Simulation summary

Crystal	Symmetry	System	Functional	Remark	Result	expt.
Ga5Al3N3Sb5	P3m1, trigonal	-	SevenNet-0 (machine-learned potential)	doubtful: it relaxed to a cell whose proportions differ from the given one's by over 8%	heat of formation 0.00 eV per atom	-
TlSbS2	P21/m, monoclinic	-	r²SCAN+rVV10	-	ρ 6.32 g/cc; crystal binding energy relative to isolated atoms 3.23 eV per atom	TlSbS2 (weissbergite, P-1): density = 5.79 g/cm³
CaAl2O(BO3)2	R-3c, rhombohedral	-	r²SCAN	-	ε_∞ (r2SCAN) 2.40	-
Li2PtP	P63/mmc, hexagonal	-	r²SCAN	-	net magnetization 0.00 μB per atom	-
LiCo3Rh4	P-6m2, hexagonal	-	r²SCAN	-	heat of formation 0.02 eV per atom	-
WReO6	P4/mmm, tetragonal	neutral vacancy on the Re sublattice (VRe), 32-atom supercell, referenced to the pure elements	GGA-PBE	-	ΔE_f 12.49 eV	-
CoZn	Fd-3m, cubic	-	r²SCAN	-	ρ 8.48 g/cc; crystal binding energy relative to isolated atoms 3.06 eV per atom; total DOS at the Fermi energy 0.44 per eV per atom	-
Mg(CN)2	P-43m, cubic	-	r²SCAN	-	net magnetization 0.00 μB per atom	-
Ra2YTaO6	Fm-3m	-	r²SCANh	-	net magnetization 0.00 μB per atom	-
Hf2Te4O11Cl2	P-1	-	r²SCAN+rVV10	-	ρ 5.85 g/cc; energy relative to competing phases -20 meV/atom; crystal binding energy relative to isolated atoms 5.00 eV per atom	-
MnCN2	Pnma, orthorhombic	-	r²SCAN+rVV10	-	ρ 3.07 g/cc; energy relative to competing phases 94 meV/atom; crystal binding energy relative to isolated atoms 5.44 eV per atom	-
TiO2-II	-	-	PET-OMAD-S (machine-learned potential)	-	volume 10.1 Å³ per atom	TiO2 (P42/mnm): volume = 10.39 Å³/atom (diffraction)
Al2V6O9	C2/m, monoclinic	-	r²SCAN+U	-	calculated smallest direct band-gap energy E_g,dir 2.03 eV	-
LuAgF4	Pnma, orthorhombic	-	HSE06	-	net magnetization 0.00 μB per atom	-
KAgZnTe2	Cmme	-	r²SCAN+rVV10	-	heat of formation -0.65 eV per atom	-
Mg3Cl5F	P31m, trigonal	-	r²SCAN+rVV10	-	ρ 2.36 g/cc; energy relative to competing phases 50 meV/atom; crystal binding energy relative to isolated atoms 3.89 eV per atom	-
Sc3AlN4	I4/mmm	+1% biaxial strain in the (001) plane	LAK	-	calculated direct band gap 0.997 eV	-
HfIrGe	P-62m, hexagonal	-	r²SCAN	-	energy relative to competing phases 10 meV/atom	-
Na2PtPb3	Cmcm, orthorhombic	-	r²SCAN	-	ρ 8.62 g/cc; crystal binding energy relative to isolated atoms 2.97 eV per atom; total DOS at the Fermi energy 0.43 per eV per atom	-
cubic BAs	F-43m, cubic	(110)-plane biaxial strain: +2.4%	AM05	-	volume 14.2 Å³ per atom	unstrained BAs (F-43m): volume = 13.63 Å³/atom (diffraction)
Cd3PCl3	P-3m1, trigonal	-	the Wannier-Mott model (on r²SCAN's masses and permittivity)	-	a_exc (Wannier-Mott) 10.3 angstrom; E_b (Wannier-Mott) 0.156 eV	-
BiP	-	free-standing 2D crystal	PET-MAD-S 1.6 (machine-learned potential)	doubtful: it relaxed to a cell whose proportions differ from the given one's by over 8%	heat of formation 0.16 eV per atom	-
Na2PtH4	I4/mmm	-1% biaxial strain in the (001) plane	GGA-PBEsol	-	volume 12.6 Å³ per atom	unstrained Na2PtH4 (I4/mmm): volume = 13.49 Å³/atom (diffraction)
CeMnGe	P4/nmm, tetragonal	-	GGA-PBE	-	maximum atomic magnetic moment μ_max 2.90 μB; saturation magnetisation μ_0M_s 0.00 T; Fermi-level spin polarization magnitude 0.0 %	ordered moment = 2.3 μB (for Mn, 295 K, neutron powder diffraction)
elpasolite-type (NH4)2NaCrF6	-	start: r²SCAN	DFT (r²SCAN)	-	r2SCAN mean-field band gap underlying one-shot GW 3.63 eV	-
Mo	-	shear strain of +1.5% between the [110] and [001] directions	r²SCAN	-	e-ph coupling constant 0.420; mean free path l_e of conduction electrons at 300 K 13.22 nm	unstrained Mo (Im-3m): electron–phonon coupling constant = 0.41 (by McMillan's formula, inverted McMillan formula from Tc and the Debye temperature)
γ-MgAgSb	-	-	r²SCAN, for the best-conducting or the mean polarisation	-	lowest plasmon energy (best-conducting or mean polarization) 0.54 eV	-
Mg2ScTaO6	R3, rhombohedral	-	HSE06	-	calculated smallest direct band-gap energy E_g,dir 5.82 eV	-
Mn2O3	R-3	double counting: following, kelvin: 600	PBEsol+DMFT at 600 K, paramagnetic	-	DMFT-calculated electronic gap of the paramagnet 2.7 eV; largest screened local moment along one axis from paramagnetic DMFT 4.8 μB; maximum instantaneous local moment along a single axis (DMFT) 4.79 μB	Mn2O3 (ζ, perovskite, P-1): band gap = 0.45 eV (direct)
Ti2O	P-3m1, trigonal	-	r²SCAN	-	ρ 5.11 g/cc; energy relative to competing phases 14 meV/atom; crystal binding energy relative to isolated atoms 6.04 eV per atom; total DOS at the Fermi energy 0.33 per eV per atom	Ti2O (hexagonal, P-3m1): density = 5 g/cm³ (X-ray density)
(11-21)-oriented YRh3B2 surface	P6/mmm, hexagonal	-	PET-MAD (on structures that it relaxed, not DFT)	-	MLIP activation barrier E_a for N2 dissociation from the gas phase at MLIP-optimized geometries 0.40 eV	-
Hf3ZrO8	P1	-	rev-vdW-DF2	doubtful: it includes the strain energy of another functional's geometry	energy relative to the composition-weighted average of ZrO2 and HfO2 in their Pca21 forms 0.301 meV/atom	-